Calculated properties

monoclinic CrSbSe4 (C2/m, No. 12) / r²SCAN+rVV10 (remark: the magnetic order is undecided) / largest atomic moment: 2.81 μB / magnetisation: 0.23 T / size of the spin polarisation at Fermi level: 9 % / lead of parallel spins over the best other order: -1 meV per magnetic atom
MgW5O16 (Pc) / r²SCAN+U / largest atomic moment: 0.79 μB / magnetisation: 0.00 T / lead of parallel spins over the best other order: -6 meV per magnetic atom
Fe3SnSi (R-3m) / r2SCAN meta-GGA / largest atomic moment: 2.38 μB / magnetisation: 1.04 T / size of the spin polarisation at Fermi level: 15 % / lead of parallel spins over the best other order: 10 meV per magnetic atom
tetragonal Mn2Si (I4/mmm, No. 139) / r2SCAN meta-GGA / largest atomic moment: 2.70 μB / magnetisation: 0.00 T / size of the spin polarisation at Fermi level: 0.00 % / lead of parallel spins over the best other order: -122 meV per magnetic atom
K4MnF6 (R-3c) / r²SCAN+U (remark: the magnetic order is undecided) / largest atomic moment: 4.26 μB / magnetisation: 0.31 T / lead of parallel spins over the best other order: 0.0 meV per magnetic atom
trigonal NiCoTe2 (P-3m1, No. 164) / r2SCAN meta-GGA / largest atomic moment: 1.45 μB / magnetisation: 0.00 T / size of the spin polarisation at Fermi level: 0.00 %
Zn2In2NbN5 (Cmc21) / r2SCAN meta-GGA (remark: the magnetic order is undecided) / largest atomic moment: 0.14 μB / magnetisation: 0.02 T / size of the spin polarisation at Fermi level: 53 %
monoclinic Cu2Ge3O8 (C2/m, No. 12) / HSE06 hybrid DFT (remark: the magnetic order is undecided) / largest atomic moment: 0.78 μB / magnetisation: 0.00 T / lead of parallel spins over the best other order: -1 meV per magnetic atom
monoclinic ReMnGe2 (P2_1, No. 4) / r2SCAN meta-GGA / largest atomic moment: 3.33 μB / magnetisation: 0.00 T / size of the spin polarisation at Fermi level: 0.00 % / lead of parallel spins over the best other order: -28 meV per magnetic atom
orthorhombic SrIr2O5 (Cmcm, No. 63) / r2SCAN meta-GGA / largest atomic moment: 0.38 μB / magnetisation: 0.00 T / lead of parallel spins over the best other order: -16 meV per magnetic atom
T′-Pr2CuO4 (I4/mmm) / r²SCAN+U (remark: 4f moments left out) / largest atomic moment: 0.56 μB / magnetisation: 0.00 T / lead of parallel spins over the best other order: -156 meV per magnetic atom; vs experiment: ordered moment = 0.4 μB (for Cu, neutron scattering)
monoclinic La2FeRhTe6 (P2_1/c, No. 14) / r²SCAN+rVV10 / largest atomic moment: 3.28 μB / magnetisation: 0.00 T / size of the spin polarisation at Fermi level: 0.00 % / lead of parallel spins over the best other order: -72 meV per magnetic atom
CsKLi2Mn4As4 (P4mm) / r2SCAN meta-GGA / largest atomic moment: 4.06 μB / magnetisation: 0.00 T / lead of parallel spins over the best other order: -385 meV per magnetic atom
monoclinic Mn2PtAl (Pm, No. 6) / r2SCAN meta-GGA / largest atomic moment: 3.77 μB / magnetisation: 0.00 T / size of the spin polarisation at Fermi level: 0.00 % / lead of parallel spins over the best other order: -154 meV per magnetic atom
WCr3Pt4 (C2/m) / r2SCAN meta-GGA / largest atomic moment: 3.19 μB / magnetisation: 0.18 T / size of the spin polarisation at Fermi level: 14 %
LiZr3In4 (I4/mmm) / r²SCAN+rVV10 (remark: the magnetic order is undecided) / largest atomic moment: 0.13 μB / magnetisation: 0.04 T / size of the spin polarisation at Fermi level: 5 % / lead of parallel spins over the best other order: -1 meV per magnetic atom
EuCo2P2 (I4/mmm) / r2SCAN meta-GGA (remark: the magnetic order is undecided) / largest atomic moment: 6.73 μB / magnetisation: 1.23 T / size of the spin polarisation at Fermi level: 37 % / lead of parallel spins over the best other order: 3 meV per magnetic atom
Mg3CoO4 (R-3m) / r²SCAN+U (remark: the magnetic order is undecided) / largest atomic moment: 2.62 μB / magnetisation: 0.47 T / lead of parallel spins over the best other order: 0.0 meV per magnetic atom
orthorhombic Fe5Ga (Cmmm, No. 65) / r2SCAN meta-GGA / largest atomic moment: 2.82 μB / magnetisation: 2.11 T / size of the spin polarisation at Fermi level: 34 % / lead of parallel spins over the best other order: 82 meV per magnetic atom
Sr2La2Cr3MoO12 (C2/m) / r2SCAN meta-GGA (remark: the magnetic order is undecided) / largest atomic moment: 2.30 μB / magnetisation: 0.10 T / lead of parallel spins over the best other order: -70 meV per magnetic atom
monoclinic TiCoZnSb2 (P2_1/m, No. 11) / r²SCAN+rVV10 (remark: the magnetic order is undecided) / largest atomic moment: 0.97 μB / magnetisation: 0.08 T / size of the spin polarisation at Fermi level: 25 % / lead of parallel spins over the best other order: 2 meV per magnetic atom
tetragonal MnFe4Co5 (P4/m, No. 83) / r2SCAN meta-GGA / largest atomic moment: 3.39 μB / magnetisation: 2.42 T / size of the spin polarisation at Fermi level: 58 % / lead of parallel spins over the best other order: 139 meV per magnetic atom
monoclinic Co3PdO6 (P2/m, No. 10) / r2SCAN meta-GGA / largest atomic moment: 2.51 μB / magnetisation: 0.12 T / lead of parallel spins over the best other order: -39 meV per magnetic atom
hexagonal Ti2Fe3P (P6_3/mmc, No. 194) / r2SCAN meta-GGA / largest atomic moment: 2.26 μB / magnetisation: 0.70 T / size of the spin polarisation at Fermi level: 6 %
rhombohedral Mn2FeTi3(PO4)6 (R3, No. 146) / HSE06 hybrid DFT / largest atomic moment: 4.36 μB / magnetisation: 0.37 T / lead of parallel spins over the best other order: -1 meV per magnetic atom
trigonal Mo4TcO14 (P3m1, No. 156) / r²SCAN+U / largest atomic moment: 1.00 μB / magnetisation: 0.00 T / size of the spin polarisation at Fermi level: 0.00 % / lead of parallel spins over the best other order: -121 meV per magnetic atom
triclinic CrAgGe2 (P1, No. 1) / r2SCAN meta-GGA (remark: the magnetic order is undecided) / largest atomic moment: 2.51 μB / magnetisation: 0.13 T / size of the spin polarisation at Fermi level: 1 %
monoclinic CaFeSiO5 (C2/c, No. 15) / r2SCAN meta-GGA / largest atomic moment: 2.98 μB / magnetisation: 0.00 T / lead of parallel spins over the best other order: -44 meV per magnetic atom
orthorhombic YCo4Ga (Cmmm, No. 65) / revTPSS / largest atomic moment: 1.51 μB / magnetisation: 0.00 T / size of the spin polarisation at Fermi level: 0.00 % / lead of parallel spins over the best other order: -8 meV per magnetic atom; vs experiment: YCo4Ga (alloy, P6/mmm): saturation moment per atom = 0.7167 μB (4 K, magnetisation to 9 T); YCo4Ga (alloy, P6/mmm): ordered moment = 0.7 μB (for Co, 2 K, powder neutron diffraction)
monoclinic Na2Ni2(SO4)3 (C2/c, No. 15) / r²SCAN+U / largest atomic moment: 1.74 μB / magnetisation: 0.00 T / lead of parallel spins over the best other order: -4 meV per magnetic atom
NbSi2N4 (P63/mmc) / r2SCAN meta-GGA / largest atomic moment: 0.37 μB / magnetisation: 0.00 T / lead of parallel spins over the best other order: -4 meV per magnetic atom
orthorhombic ScFeAl2 (Cmcm, No. 63) / r2SCAN meta-GGA (remark: the magnetic order is undecided) / largest atomic moment: 2.34 μB / magnetisation: 0.00 T / size of the spin polarisation at Fermi level: 0.00 % / lead of parallel spins over the best other order: -4 meV per magnetic atom